Calculated properties

In2Cr3O8 (space group No. 12) | HSE06 hybrid DFT | largest unsigned sphere-projected magnetic moment among chromium sites 2.44 μB | largest unsigned sphere-projected magnetic moment among oxygen sites 0.12 μB
Si3N4 (10-10) (P6_3/m) covered by CuAl2 (101) (I4/mcm) | r2SCAN+rVV10 | shortest interfacial contact distance 1.86 Å | interfacial dipole -0.78 eV
La8AsSe4S3 (space group No. 166) | r2SCAN+rVV10 | bare Drude plasma energy 3.48 eV | minimum unscreened ħω_p over polarizations 2.91 eV | ħω of the lowest plasmon 2.03 eV | transparency bandwidth above the plasmon resonance 0.00 eV | localized surface plasmon resonance quality factor −ε_1/ε_2 at 633 nm 0.38 | total solar absorptance of an opaque surface 47 %
Ba2SiSb2As2 (space group No. 43) | HSE06 hybrid DFT | computed smallest direct gap 0.76 eV
GaAs, diffusion of interstitial boron, singly positive | HSE06 hybrid DFT | activation energy for 3D migration 0.79 eV
Hf4PdPt3 (space group No. 6) | r2SCAN meta-GGA | elastic modulus c11 276 GPa | elastic modulus c12 150 GPa | elastic modulus c13 137 GPa | elastic modulus c22 288 GPa | elastic modulus c23 164 GPa | elastic modulus c33 205 GPa
Sr2BN2Cl (space group No. 62), holes | HSE06 + spin-orbit coupling | maximum power factor per unit relaxation time (PF/τ) at 300 K 13 ×10¹⁰ W/(m K² s)
LaMg2Ag2Sn2 (space group R-3m) | r2SCAN meta-GGA | La 5d projected DOS at the Fermi level (states/eV per La atom) 0.78 | La 4f projected DOS at the Fermi level (states/eV per La atom) 0.095 | Ag 4d projected DOS at the Fermi level (states/eV per Ag atom) 0.029 | Sn 5s projected DOS at the Fermi level (states/eV per Sn atom) 0.018 | Sn 5p projected DOS at the Fermi level (states/eV per Sn atom) 0.27
Ru2BC3 (space group No. 42) | DFT-LDA | formation energy 0.40 eV/atom
CaFe2NpO6 (space group P1) | r2SCAN+U | m_e* at 14° from a 17 m0 | electron effective mass at 14° from the normal to the ac plane 22 m0
MgF2 (110) (P4_2/mnm) covered by Nb2B3 (010) (Cmcm) | r2SCAN+rVV10 | shortest interfacial contact distance 2.18 Å | interfacial dipole 0.04 eV
Mg2Ge3O8 (space group C2/m), temperature: 300, mass of: Mg, mass: 74.0 | Boltzmann equation in r2SCAN, with Mg's mass set to 74 | wave-like tunneling fraction of the lattice thermal conductivity at 300 K from the Boltzmann transport equation in r2SCAN with the mass of one element altered 2.69 % | four-phonon scattering fraction for heat-carrying modes at 300 K from the Boltzmann transport equation with r2SCAN and an altered atomic mass for one element 3.2 % | phonon mean free path at 50% cumulative lattice thermal conductivity at 300 K (BTE, r2SCAN, one element's mass changed) 88.7 nm | BTE-calculated LTC along the a axis at 300 K using r2SCAN with one element assigned a different mass 12.64 W/mK | phonon thermal conductivity along the b axis at T = 300 K from r²SCAN Boltzmann transport calculations with the mass of one atomic species modified 14.31 W/mK | c-axis lattice thermal conductivity at 300 K from the Boltzmann transport equation in r2SCAN with the atomic mass of one element altered 18.63 W/mK
Nb12CuPb3 (space group Fm-3) | r2SCAN meta-GGA | density ρ 10.05 g/cm3 | average nearest-neighbor distance 2.671 Å | a-axis lattice constant 10.60 Å | avg. distance from Cu to its 12 NNs 2.844 Å | avg. distance from Pb to its 12 NNs 3.003 Å
β-TeO3, conduction-band electrons | PBEsol on HSE06 bands | μ_drift (300 K) 92 cm²/(V s) | μ_w (300 K) 35 cm²/(V s) | diffusivity D (T = 300 K) 2.4 cm²/s | transport relaxation time τ at 300 K 28 fs | acoustic-mode share of the electrical resistance to the nearest 5 per cent 0.00 | conductivity effective mass at 300 K 0.53 m0
SiO2 (space group P1) | HSE06 hybrid DFT | computed smallest direct gap 7.54 eV | computed E_g (with SOC) 7.54 eV; vs measured: SiO2 (P42/mnm): optical gap = 8.75 eV (single crystal, 290 K, optical absorption threshold); SiO2 (quartz, P3121): band gap = 9.0 eV (approximate)
ZrTiGe2O8 (space group Immm) | r2SCAN meta-GGA | avg. distance from Zr to its 6 NNs 2.066 Å
Y4Rh2Zn5 (space group No. 10) | r2SCAN meta-GGA | B_0 71 GPa
Ga4SnSb2Te (space group No. 121), conduction-band electrons | r2SCAN + spin-orbit coupling (remark: The undoped crystal's own electrons and holes change the coefficient by 10 μV/K or more up to 10¹⁸ per cm³ at 600 K and up to 10¹⁹ at 900 K, and the second set's often at heavier doping and lower temperature too. Those values hang on the gap, and on giving electrons and holes the same relaxation time. r2SCAN usually makes a gap too narrow. HSE06 gives these bands a gap of 0.63 eV) | maximum S²σ/τ at 300 K for abs(S) ≥ 100 μV/K 9.0 ×10¹⁰ W/(m K² s)
Rb2YCu3F12 (space group C2) | r2SCAN shifted to the HSE06 gap | computed offset of the absorption onset above the band gap 0.02 eV | photon energy hν at the 10 per micron onset of direct absorption 1.74 eV | ideal solar cell efficiency for a 0.5 μm thick absorber with direct absorption only 26.8 %
La2Ir2Sn (space group No. 71) | r2SCAN meta-GGA | computed E_g (with SOC) 0.00 eV
HfCoNiSi3 (space group No. 160), external pressure of 6 GPa | DFT (PBEsol) | minimum optical phonon frequency ω_min at the Γ point (imaginary modes negative) 117.7 cm-1
Ca3V2O3S4 (space group No. 173), at a temperature of 600 K | r2SCAN meta-GGA | 50% thermal conductivity accumulation frequency at 100 nm grain size 53 cm-1 | 90% thermal conductivity accumulation frequency at 100 nm grain size 214 cm-1
Cd4SnTe5 (space group No. 71), constrained to the Pb4SnTe5 lattice | PET-OMAD-S (machine-learned potential) | minimum optical phonon frequency ω_min at the Γ point (imaginary modes negative) -50.46 cm-1
K2F13 (space group No. 2) | HSE06 hybrid DFT | largest unsigned sphere-projected magnetic moment among fluorine sites 0.49 μB